| Compound | Symmetry | Functional | Result | experiment |
|---|---|---|---|---|
| Au1 Bi1 Li2 | F-43m | DFT (r2SCAN) | cell volume per atom 19.2 Å³/atom | volume 18.38 Å³/atom (diffraction) |
| α-CsCl | - | PET-OMAD-S (machine-learned potential) | Hill-averaged shear modulus G_H 10.53 GPa; VRH Young's modulus 26.44 GPa; elastic constant C11 36.80 GPa; elastic constant C12 8.64 GPa; elastic constant C44 8.65 GPa; Poisson's ratio (Hill) 0.256 | shear modulus 10.1 GPa (298 K, Hill average of single-crystal elastic constants, ultrasonic), Young's modulus 25 GPa (cubic, 293 K, polycrystal average from single-crystal data), C11 36.4 GPa (cubic, 298 K), C12 9.2 GPa (single crystal, 293 K, ultrasonic), C44 8 GPa (CsCl structure, single crystal, 298 K, adiabatic, ultrasonic), Poisson's ratio 0.27 |
| HfO2: monoclinic HfO2 with 1 Mg and 1 O added, in charge state +2, structure f55a6b | - | PBEsol | ΔE vs. initial structure 0.30 eV | - |
| Ge5 Si4 Sn1 | I-4m2 | r²SCAN+rVV10 | theoretical maximum bandgap in the neighbourhood of the Fermi energy 0.412 eV; theoretical gap between the highest occupied and lowest unoccupied levels 0.412 eV | - |
| Ag1 Cl2 Cs1 | Cccm | DFT (r2SCAN) | volumetric mass density 4.00 g/cm^3; energy above the convex hull of competing phases 41 meV/atom | - |
| Cd2 O3 Sr1 | R3m | DFT (r2SCAN) | volumetric mass density 6.43 g/cm^3; energy above the convex hull of competing phases 94 meV/atom; cohesive energy 3.82 eV/atom | - |
| Nb2GeC MAX phase | P63/mmc | DFT (r2SCAN) | magnetic moment 0.00 μB per atom | - |
| Al1 Bi1 O6 Sr2 | C2/m | DFT (r2SCAN) | cell volume per atom 12.5 Å³/atom | - |